| formula | space group | case | theory | remark | calculated energy gap [eV] | measured |
|---|---|---|---|---|---|---|
| hexagonal erbium manganite | P63cm, #185 | - | DFT-HSE06 | 4f levels left out | 2.6 | band gap = 1.6 eV (hexagonal, approximate value, p-type) |
| TlNpVO6 | C2, #5 | - | DFT-r2SCAN | - | 1.2 | - |
| NiRhF6 | R-3, #148 | - | DFT-HSE06 | - | 2.1 | - |
| CuGaI4 | I-4 | - | DFT-HSE06 | - | 2.8 | - |
| Nb2NiSe6 | C2/m, #12 | - | DFT-HSE06 | - | 0.0 | - |
| MgZn2O3 | Immm, #71 | - | DFT-HSE06 | - | 3.5 | MgZn2O3 (alloy, P63mc): band gap = 3.99 eV (film, optical transmission) |
| Th9PaO20 | P-1, #2 | - | DFT-HSE06 | - | 2.3 | - |
| Ni2Zn2Ge | P-3m1, #164 | - | MS2 | - | 0.0 | - |
| Ba6Sn2NF | Fm-3m, #225 | - | DFT-HSE06 | - | 0.0 | - |
| TiO2 (titania) | Pbcn, #60 | - | DFT-r2SCAN | - | 2.4 | TiO2 (phase not stated): band gap = 3.0 eV (298 K) |
| BaLa5Sb6(0 1 0) | C2/m, #12 | 20.8 Å film | BLYP | - | 0.0 | - |
| Ti2Ge | I4/mmm, #139 | - | DFT-PBEsol | - | 0.0 | - |
| Lu2W3O12 (lutetium tungstate) | C2/c, #15 | - | DFT-r2SCAN | - | 4.2 | - |
| Mg13Ti3O14 | Pm-3m, #221 | - | DD-RSH-CAM | - | 2.3 | - |
| Au2InAsSe4 | P1, #1 | - | DFT-HSE06 | - | 1.3 | - |
| Ti2NiAl3 | P63/mmc | (10-10) surface, 8.8 Å film | HSE12s | - | 0.0 | - |
| Lu2MgTiO6 | P21/c, #14 | - | DFT-HSE06 | - | 5.0 | - |
| Cs2PtBr6 (cesium hexabromoplatinate) | Fm-3m, #225 | on the lattice of Cs2NpBr6 | DFT-HSE06 | - | 2.6 | unstrained Cs2PtBr6 (Fm-3m): optical gap = 1.88 eV (powder) |
| monoclinic wolframite scandium niobate | - | - | DD-r2SCANH with spin-orbit coupling | - | 5.8 | band gap = 4.8 eV (monoclinic wolframite-type, powder, UV-vis diffuse reflectance) |
| Sr2RuSbO6 | P21/c, #14 | - | DFT-HSE06 | - | 2.0 | - |
| Cs2KCmI6 | Fm-3m | - | DFT-HSE06 | - | 4.3 | - |
| Cu2Zn(SO3)2·2H2O | P21/c, #14 | - | DFT-HSE06 | - | 5.5 | - |
| La6Zn4AlIn | I4/mmm, #139 | - | AM05 | - | 0.0 | - |
| TlLaSe2 | R-3m, #166 | - | DFT-HSE06 | - | 2.1 | - |
| BaLaZnFeO5 | P4mm | - | DFT-HSE06 | - | 2.2 | - |
| BaLaMgSbO6 | F-43m, #216 | - | DFT-r2SCAN | - | 3.9 | - |
| TiSnF6 | C2/c, #15 | - | DFT-HSE06 | - | 4.1 | - |
| BaP2S6 | C2/c, #15 | - | DFT-HSE06 | - | 3.1 | - |
| BaO | P42/mmc | - | DFT-r2SCAN | - | 1.8 | BaO (rocksalt, Fm-3m): band gap = 4.0 eV |
| Ca2PdAlO6 | P21/c | - | DFT-r2SCAN | - | 0.0 | - |
| RbZnAuS2 | Cmme, #67 | - | DFT-HSE06 | - | 2.8 | - |
| Mg2C3 | C2/m | - | DFT-HSE06 | - | 2.4 | - |